Simulation summary

With r²SCAN, we obtain for Ga2 Ge1 Rh1 [Cmcm] a volume of 16.1 A^3/atom.
With PET-OMat-S (machine-learned potential), we obtain for Cd3 Hg6 S2 Te8 Zn1 [Cm] a volume of 33.8 A^3/atom.
Calculations on Pd1 Zn4 Zr5 [P4/mmm] with r²SCAN yield a volume of 18.4 A^3/atom.
With r2SCAN+rVV10, we obtain for Bi1 Br2 O2 Pm1 [P4mm] a volume of 20.4 A^3/atom.
Calculations on Pd2 Ti3 Zn3 [Immm] with r²SCAN yield a volume of 15.0 A^3/atom.
As measured, Al2 B2 O7 Sr1 (R32) has a volume of 13.84 Å³/atom (diffraction). Calculations on Al2 B2 O7 Sr1 [R32] with r²SCAN yield a volume of 14.0 A^3/atom.
Calculations on As4 Hg1 Sn2 Zn1 [I-4] with MACE-MPA-0 (machine-learned potential) yield a volume of 27.8 A^3/atom.
Calculations on Cl4 Cs1 In2 Tl1 [P2/m] with AM05 yield a volume of 35.1 A^3/atom.